DFT results

Calculations on the Au(i) defect in amorphous Si40N40O20 (at.%) (arithmetic mean over sites) with HSE06 (remark: this method missed its lab check in oxides; a learned potential made the glass; only 1 of 6 sites gave a value) yield a vertical charge transition level above the VBM, charge +1 to +2 of -1.51 eV and an unrelaxed charge transition level, energy below E_CBM, +1 → +2 in the +1 geometry of 5.75 eV.

Calculations on Ti3Ni4P4 in Pm with r²SCAN yield an elastic constant C44 of 111 GPa, an elastic constant C55 of 90.3 GPa, an elastic constant C66 of 112 GPa, an elastic constant C15 of -6.8 GPa, an elastic constant C25 of 1.6 GPa and an elastic constant C35 of -15.7 GPa.

Calculations on Sr12Zn6In in Im-3 with r²SCAN yield a volume per atom of 37.2 Å³/atom.

Calculations on NiRh2Co in I-4m2 (lattice fixed to that of CoRh2Pt) with SevenNet-l3i5 (machine-learned potential) yield a softest optical mode frequency at q = 0 (negative if unstable) of 99.61 cm⁻¹.

Calculations on Al2Ir2NiFeV2 in P-4m2 with r²SCAN yield a net magnetic moment μ of 0.23 μB/atom.

Calculations on RuCoZrSc in F-43m with r²SCAN yield a largest local spin moment inside an integration sphere of 1.31 Bohr magnetons.

Calculations on a random substitutional alloy of (BixCr1−x)2S3 (x = 0.9585) in P1 with r2SCAN+rVV10 (remark: The cell didn't keep the structure that is given, since its atoms moved up to 1.2 Å from their sites, so its values are those of a distorted form) yield a ΔH_mix of 17.3 meV/atom, an interaction parameter Ω of 1.083 eV per shared site, a net spin magnetization of 0.05 μB/atom, a ρ of 6.34 g/cm3 and an excess volume relative to Vegard's law of 5.7 %.

With r²SCAN, we obtain for shandite-type Sn2Co3S2 a 3d-projected electron count per Co site in the occupied bands of 8.0, an occupied Co 3d band centre relative to EF of -1.93 eV, a 5s-projected electron count per Sn site in the occupied bands of 1.5, an occupied Sn 5s band centre relative to EF of -7.73 eV, a 5p-projected electron count per Sn site in the occupied bands of 2.5 and an occupied Sn 5p band centre relative to EF of -3.89 eV.

With PBEsol+DMFT, we obtain for Pt2FeV in P4/mmm a largest long-lived d-shell local moment in the paramagnetic state of 1.782 Bohr magnetons, a max. d-shell μ_inst of 2.398 Bohr magnetons and a quasi-particle mass in units of the bare band mass of 2.965.

Calculations on Ba4TiN4 in P-1 with HSE06 yield a calculated smallest valence-to-conduction band separation at the same k-point of 1.69 eV and a calculated band-gap energy (incl. SOC) of 1.67 eV.

With r²SCAN, we obtain for BiSc3B4O12 in R32 (remark: signs depend on the cell's orientation) a NLO coefficient d11 of 4.90 pm/V.

With HSE06, we obtain for CrPaCl6 in C2/m a calculated band gap of 2.78 eV.

Calculations on F on O's site in Y4Ga2O9 in P21/c (site 4e at 0.19 0.01 0.61, in the growth that favours it most) with r2SCAN with HSE06 band edges (remark: further charges may be stable) yield a defect formation energy with EF halfway between the VBM and CBM of -0.46 eV.

Calculations on ZnAuHf in P63/mmc with r²SCAN yield an enthalpy of formation of -0.41 eV per atom.

Calculations on the Zn0.25Cd0.375Mg0.375S–MgS heterointerface grown on GaAs(001) with HSE06 with spin–orbit coupling yield a conduction band offset (MgS relative to Zn0.25Cd0.375Mg0.375S) of 0.774 eV, a valence band offset (Zn0.25Cd0.375Mg0.375S relative to MgS) of 0.660 eV, a calculated band gap of Zn0.25Cd0.375Mg0.375S of 3.100 eV and a calculated band gap of MgS of 4.534 eV.

Experiment gives Zn2SiO4 (R-3) a volume of 12.46 Å³/atom (diffraction). Calculations on zinc silicate-II with HSEsol yield a volume per atom of 11.1 Å³/atom.